MgPt5P (P4/mmm) by PBEsol => volume 15.0 Å³ per atom
trigonal In$_{5}$AlP$_{4}$As$_{2}$ (#156), (11$\bar{2}$0) in-plane biaxial strain of +1% by HSE06 => volume 26.0 Å³ per atom
monoclinic TlSbH$_{2}$F$_{8}$ (#12) by r²SCAN+rVV10 => volume 14.5 Å³ per atom
triclinic Na$_{3}$SrBi$_{4}$OSe$_{7}$ (#1) by r²SCAN+rVV10 => volume 26.5 Å³ per atom
rhombohedral ordered AlP$_{0.5}$Sb$_{0.5}$ (#160) by LAK => volume 25.5 Å³ per atom
cubic CoRuAs (cobalt ruthenium arsenide) (#216) by r2SCAN => volume 14.2 Å³ per atom
half-Heusler ZrCoBi by r²SCAN+rVV10 => volume 19.5 Å³ per atom
orthorhombic In$_{2}$Ga$_{2}$PAs$_{3}$ (#42) by r2SCAN => volume 24.8 Å³ per atom
trigonal ZrNiAuAl intermetallic (#164) by r2SCAN => volume 16.5 Å³ per atom
WMoRuRh (P4/mmm), 4 + 4 superlattice by PET-OMat-S (machine-learned potential) => volume 14.9 Å³ per atom
tetragonal Sc$_{3}$Ru$_{2}$Zn intermetallic (#123) by r2SCAN => volume 17.1 Å³ per atom
tetragonal SrMgCuGe$_{2}$ (strontium magnesium copper germanide) (#119) by r2SCAN => volume 20.6 Å³ per atom
monoclinic BaSI (#12) by r2SCAN => volume 37.2 Å³ per atom
trigonal Cs$_{3}$Sb$_{2}$Br$_{9}$ (#164) by r²SCANh => volume 38.5 Å³ per atom; vs observed: volume 37.80 Å³/atom (diffraction)
trigonal MgPtSn$_{2}$ intermetallic (#164) by r2SCAN => volume 24.5 Å³ per atom
tetragonal AgBiI$_{4}$ (silver bismuth iodide) (#91) by r²SCAN+rVV10 => volume 37.9 Å³ per atom